Crystal  Space group  Case  Theory  Remark  Result  measured
Cu6MnCm4S10  P-1  -  r2SCAN  -  V/N 18.4 Å^3/atom  -
Nb2O5 (niobium pentoxide)  C2/m  -  r2SCAN  -  V/N 17.4 Å^3/atom  volume 14.64 Å³/atom (diffraction)
2H-molybdenum disulfide  P63/mmc  neutral sulfur monovacancy, S-rich  r²SCAN+rVV10  -  defect formation energy without geometry optimisation 3.22 eV; net moment change 0.0 μ_B  -
Rb2HfSeS2  Cmcm  -  r²SCAN+rVV10  -  computed lowest direct bandgap including spin-orbit interaction 2.06 eV  -
BaFeTeO6  P312  -  r²SCAN+U  Force constants that were fitted to randomly displaced supercells do give a clearly imaginary mode, which these waves may have missed  √⟨u_c²⟩ of O at 298 K 0.107 angstrom; rms displacement of O perpendicular to c at 298 K 0.097 angstrom  -
ZnSe0.964O0.036  P63mc  random solid solution  r2SCAN  -  E_mix 17.0 meV atom⁻¹; enthalpic interaction parameter 0.985 eV per shared site; mass density 5.30 g/cm^3; relative volume deviation from Vegard's law -0.1 %  -
cubic pyrochlore calcium pyrotantalate  -  Ca 2p core level, reference: calcium, in space group 225  r2SCAN  -  core-level binding energy referenced to the VBM 344.59 eV; binding energy shift ΔE_B -1.61 eV; core-level binding energy shift due to initial-state effects -4.14 eV; screening correction to the initial-state core-level shift 2.53 eV  -
amorphous In66Sn34 oxide  -  -  r2SCAN  a learned potential made the glass  static dielectric constant 15.595  -
Sr2Cu3O4Br2  I4/mmm  (112) facet, outermost layer Cu2O2, subsurface Sr, from the bulk band edges  r2SCAN  -  surface ionization potential 4.48 eV  -
PbBr3  C2/m  -  r²SCAN+rVV10  -  n-type DOS effective mass 5.0 mₑ; N_C (300 K) 2.8e+20 per cm³; energy difference between the first and second conduction bands 1.67 eV; effective mass of holes 2.3 mₑ; hole DOS effective mass 6.5 mₑ; effective density of states in the valence band at 300 K 4.2e+20 per cm³  -
Ni2Nb8O15  C2/c  -  r2SCAN  -  V/N 11.3 Å^3/atom  -
Rb2HfBr4I2  C2/m  -  PBEsol  without LO-TO splitting  highest optical phonon frequency at Γ 196 cm⁻¹  -
CaCu2ZnGa  Imm2  -  r2SCAN  -  Cu 3d orbital occupancy per atom 9.8; occupied Cu 3d band center relative to the Fermi level -3.09 eV; Zn 3d orbital occupancy per atom 10; occupied Zn 3d band center relative to the Fermi level -7.44 eV; Ga 4s orbital occupancy per atom 1.6; occupied Ga 4s band center relative to the Fermi level -6.47 eV  -
Ta4Nb4HfTiC10  P2/m  -  MACE-MPA-0 (machine-learned potential)  -  transverse elastic wave velocity in the polycrystal 4.352 km/s; θ_D from elastic constants 640.9 K  -
Cd6HfO8  Fm-3m  -  HSE06  -  min. optical phonon freq. at Γ (imag. as negative) 53.25 cm⁻¹  -
Sc5ZrZn4  P4/mmm  (001) surface, ending in Sc over Zn, Sc, Zn and Sc and, on the other side, ending in Zn over Sc and Zr  r2SCAN  -  mean surface excess energy per unit area 1.59 J m-2; mean tensile surface stress τ (in-plane average) 1.2 N/m  -
CsIn(HPO4)2  P21/c  -  r2SCAN  -  n-type DOS effective mass 0.53 mₑ; N_C (300 K) 9.8e+18 per cm³; energy difference between the first and second conduction bands 0.51 eV; effective mass of holes 6.1 mₑ; hole DOS effective mass 6.1 mₑ; effective density of states in the valence band at 300 K 3.8e+20 per cm³  -
Fe9Co7  Pm-3m  -  r²SCAN+DMFT at 600 K with a fixed double counting  -  proportion of states on the magnetic ions at the poorer edge of the DMFT band gap, defined as 0 if the gap is absent or set by a broad band 0.00 %; mean long-time local moment on iron in dynamical mean-field theory 2.23 μ_B  -
non-crystalline Ta0.59Al0.25Ba0.16O2.01  -  -  r2SCAN  a learned potential made the glass  static dielectric constant 13.943  -
Mg4Ag5Au  C2/m  -  r2SCAN  -  width of the hyperbolic region 0.00 eV; mean ε2 over 800–2500 nm (interband only, no Drude term) 21  -
SnGe2Br6  C2/m  -  r²SCAN+rVV10  -  computed minimum direct band gap 2.148 eV  -
La2ScAs2  P4/mbm  -  r²SCAN+rVV10  -  stiffness matrix element C11 101 GPa; stiffness matrix element C12 61.8 GPa; stiffness matrix element C13 51.4 GPa; stiffness matrix element C33 128 GPa; stiffness matrix element C44 52.7 GPa; stiffness matrix element C66 33.4 GPa  -
Cd2SiGeP3As  P1  -  r2SCAN  -  bulk modulus 75 GPa  -
SrRuF6  P-1  (1-10) surface, ending in F over F and F  r2SCAN  -  Δz of surface F (positive away from the slab center) -0.02 angstrom  -
Mo2MnB2  P4/mbm  (110) surface, ending in half a plane of B over Mo2B2  r2SCAN  -  WF 4.89 eV  -
YSc2Zn9  R-3m  -  r2SCAN  -  plasma frequency 4.35 eV; √⟨v_F²⟩ 4.66 ×10⁵ m/s; ρ_0 × λ 13.0 ×10⁻¹⁶ Ω m²; lowest free-carrier plasma energy 4.08 eV; largest principal plasma frequency 4.48 eV; product of bulk resistivity and mean free path (ρ_0λ) along the optimal axis 12.3 ×10⁻¹⁶ Ω m²  -
CuScHfS4  Imma  copper-on-scandium antisite  r²SCAN with HSE06 band edges  further charges may be stable  number of unpaired electrons in the -1 charge state 1; number of unpaired electrons in the -2 charge state 0.00  -
Ag3SnF7  Cm  -  r²SCAN+rVV10  -  V/N 13.7 Å^3/atom  -
a-B11Co63Ta12Ti14  -  -  r2SCAN  a learned potential made the glass  ρ 9.46 g/cm^3  -
Zn2SiO5  Imm2  -  r2SCAN  -  Kurtz–Perry effective second-harmonic generation coefficient d_KP 0.39 pm/V; maximum SHG coefficient d for parallel pump and harmonic polarizations 0.64 pm/V; Miller coefficient 0.073 pm/V  -
BaSrYSbO6  F-43m  -  r2SCAN  -  Kurtz–Perry effective second-harmonic generation coefficient d_KP 0.18 pm/V; maximum SHG coefficient d for parallel pump and harmonic polarizations 0.24 pm/V; RI 1.953; Miller coefficient 0.008 pm/V  -
Sc4Ni3Zn  P4/mmm  (101) surface, ending in half a plane of Ni over 2 Sc  r2SCAN  -  scalar surface stress ½ Tr f (positive if tensile) 1.6 N/m  -